formula, space group, case, theory, remark, result, expt.
Sr2Co2GaC, Immm, -, DFT (r2SCAN), "The state that began with all its spins parallel has lost its moments, and lies 78 meV per spin above this order in r2SCAN, which is far less than parallel spins do in the model. So its spins don't follow the model, and none of these values can be relied on", magnetic transition temperature (MFA) 768 K; Curie–Weiss temperature -742 K; bandwidth of the spin-wave dispersion 416 meV, -
Ba2O3Pd(101), Immm, "Ba termination above O, from the bulk band edges", hybrid DFT (HSE06), -, surface EA 1.11 eV, -
Bi12F5O16, P-1, -, DFT (r2SCAN), -, average electron effective mass 15.00 m_0, -
O4Sr2Zr, Pbam, "Al(Zr), under the most favorable growth conditions for the defect", r2SCAN with HSE06 band edges, -, defect formation energy E^f for a mid-gap Fermi level 0.61 eV, -
Cu8LaSc3, P3m1, -, DFT (r2SCAN), -, La 5d PDOS per atom integrated over occupied states 3.0; occupied La 5d band center relative to the Fermi level -2.42 eV; La 4f PDOS per atom integrated over occupied states 0.2; occupied La 4f band center relative to the Fermi level -1.82 eV; Sc 3d PDOS per atom integrated over occupied states 1.9; occupied Sc 3d band center relative to the Fermi level -1.92 eV, -
santite (KB5O6(OH)4·2H2O), -, -, r2SCAN+rVV10, -, formation energy per atom -1.91 eV atom⁻¹, -
B3KO7Se, P2_1/c, -, DFT (r2SCAN), -, average Bader charge of K 0.90 e; average Bader charge of B 2.43 e; average Bader charge of Se 2.05 e; average Bader charge of O -1.46 e, -
AlN2Y, I-42d, -, hybrid DFT (HSE06), -, calculated band gap 4.03 eV, -
tetragonal silver gallium disulfide, -, uniaxial strain ∥ [110]: +2.4%, MACE-MPA-0 (machine-learned potential), without LO-TO splitting, maximum zone-center phonon frequency (no LO-TO splitting) 325 cm-1, unstrained AgGaS2 (I-42d): highest zone-centre phonon 368 cm⁻¹ (a transverse E mode)
andalusite (Al2O5Si), -, Si(i), DD-RSH-CAM, -, (−/0) thermodynamic transition level above the valence band edge 6.90 eV; (−/0) thermodynamic transition level below the conduction band edge 2.50 eV; (2−/−) thermodynamic transition level above the valence band edge 7.58 eV; (2−/−) thermodynamic transition level below the conduction band edge 1.82 eV; (3−/2−) thermodynamic transition level above the valence band edge 8.71 eV; (3−/2−) thermodynamic transition level below the conduction band edge 0.68 eV, -
AsCu2NiS4, I-42m, -, DFT (r2SCAN), -, "relative change in magnetic moment per unit volumetric strain, (dM/M)/(dV/V) 1.81; bulk modulus (K) 77.9 GPa", -
Cs2NbCrAs4, Ccce, -, DFT (r2SCAN), -, crystallographic density Dx 4.51 g/cm^3; cohesive energy Ec 3.26 eV atom⁻¹, -
F2FeNaO6P2, P2_1/c, -, r2SCAN+U, -, hull distance 0.0 meV per atom; crystallographic density Dx 3.08 g/cm^3, -
Cu8Ga, I4/mmm, -, DFT (r2SCAN), -, elastic stiffness constant C11 255 GPa; elastic stiffness constant C12 77.7 GPa; elastic stiffness constant C13 139 GPa; elastic stiffness constant C33 193 GPa; elastic stiffness constant C44 84.4 GPa; elastic stiffness constant C66 23.1 GPa, -
Ge3O8Pb2, C2/m, -, DFT (r2SCAN), -, calculated band gap 3.65 eV, -
MoSbSn, Fddd, -, DFT (r2SCAN), -, unscreened plasma energy of the conduction electrons 3.00 eV; minimum unscreened plasma energy over polarizations 2.19 eV; lowest plasmon frequency 18.00 eV; solar absorptance αs (opaque) 48 %; fraction of daylight transmitted by a 10-nm-thick film 23 %; hyperbolic spectral bandwidth Δ(ħω) 0.00 eV, -
As3NSn2Zn2, C2, -, DFT (r2SCAN), -, electric field gradient Vzz at N -3.03 ×10²¹ V/m²; (Vxx − Vyy)/Vzz at the N site 0.92; N NQCC (absolute value) 1.50 MHz; highest zero-field quadrupole resonance frequency of the N nuclei 1.47 MHz, -
Zr3Ru4P4, Immm, -, DFT (r2SCAN), -, Zr 4d PDOS per atom integrated over occupied states 3.1; occupied Zr 4d band center relative to the Fermi level -3.00 eV; Ru 4d PDOS per atom integrated over occupied states 7.3; occupied Ru 4d band center relative to the Fermi level -2.99 eV; P 3p PDOS per atom integrated over occupied states 3.5; occupied P 3p band center relative to the Fermi level -5.12 eV, -
Au2HfIn(111), Fm-3m, "In termination above Au and, on the other side, Au termination above Hf", DFT (r2SCAN), -, average surface energy of the two slab faces 1.01 J/m²; isotropic part of the mean tensile surface stress 2.8 N/m, -
CoInW2, Cmcm, -, DFT (r2SCAN), -, formation energy per atom 0.13 eV atom⁻¹, -
cubic boron monoarsenide, F-43m, -, DFT (r2SCAN), -, average linear thermal expansivity at T = 300 K 4.3 ×10⁻⁶ K⁻¹; linear thermal expansivity α averaged over the range 300–1000 K 6.0 ×10⁻⁶ K⁻¹; mean linear CTE at 300 K (full QHA) 4.3 ×10⁻⁶ K⁻¹; mode-averaged Grüneisen parameter ⟨γ⟩ at T = 300 K 0.85; thermal pressure slope αV·KT at 300 K 1.8 MPa/K; ZPE-induced relative change in equilibrium volume 0.77 % of volume, "linear thermal expansion coefficient 3.85 10⁻⁶/K (zinc blende, 298 K, temperature-dependent X-ray diffraction), Grüneisen parameter 0.82 (cubic)"
Cs3F5Mg, I4/mcm, -, DFT (r2SCAN), -, hull distance 48 meV per atom; cohesive energy Ec 4.09 eV atom⁻¹; crystallographic density Dx 4.29 g/cm^3, -
tungstenite (tungsten(IV) sulfide), P6_3/mmc, -, HSE06 + SOC, -, relaxation-time-normalized electrical conductivity of the undoped crystal parallel to the a axis at 900 K 0.00070 ×10¹⁸ per Ω m s; relaxation-time-normalized electrical conductivity of the undoped crystal parallel to the c axis at 900 K 0.00049 ×10¹⁸ per Ω m s, -
Bi3La2Sr2, I2_13, -, r2SCAN+rVV10, -, maximum local moment m_max 0.23 μB; magnetic polarization J 0.05 T; Fermi-level spin polarization magnitude 96 %; min(E_non-FM) − EFM 8 meV per magnetic atom, -
Bi2SbSe4, Imma, -, GFN1-xTB (tight binding), doubtful: it relaxed to a cell whose proportions differ from the given one's by over 8%, bulk modulus K 68 GPa, -
Ba3Mn2O8 (barium hypomanganate), R-3m, -, r2SCAN+U, -, Pugh's ratio B/G 2.26; longitudinal speed of sound 4.85 km s⁻¹; shear wave velocity 2.56 km s⁻¹; average acoustic velocity 2.86 km s⁻¹; Debye temperature 341 K; lower limit of lattice thermal conductivity 0.89 W/m-K, -
NaPSr, P-62m, -, "PBEsol, with HSE06's band energies", -, "percentage of n-type resistivity due to acoustic-phonon scattering, rounded to the nearest 5% 0.00 %; electron transport relaxation time τe 28 fs; μe (best axis, full e–ph matrix elements) 260 cm²/(V s); abs(S) at ne = 10¹⁸ cm⁻³ (same model) 260 μV/K; electron density-of-states effective mass (HSE06) 0.22 m_0; μn in the basal plane of a hexagonal, trigonal or tetragonal structure 180 cm²/(V s)", -
Na4UO2(CO3)3, Cc, -, r2SCAN + SOC, -, spin splitting of the valence band 10 meV; valence-band spin-splitting coefficient α 0.08 eV Å; spin splitting of the conduction band 1 meV, -
Al2GaInS6, C2/c, -, DFT (r2SCAN), -, electron density-of-states effective mass 0.36 m_0; effective density of states in the conduction band at 300 K 5.5e+18 per cm³; splitting between the lowest and second-lowest conduction bands 0.83 eV; hole mass 2.0 m_0; hole density-of-states effective mass 2.3 m_0; hole effective density of states (Nv) at 300 K 8.8e+19 per cm³, -
alpha-Ti, P63/mmc, -, DFT (r2SCAN), -, phonon cutoff energy 37 meV, -
RhRu3Ti4, Pmmm, -, DFT (r2SCAN), -, D(EF) 0.37 per eV per atom, -
Cr2MnO8V, Cmmm, -, DFT (r2SCAN), -, magnetic Curie temperature 257 K; magnetic transition temperature (MFA) 388 K, -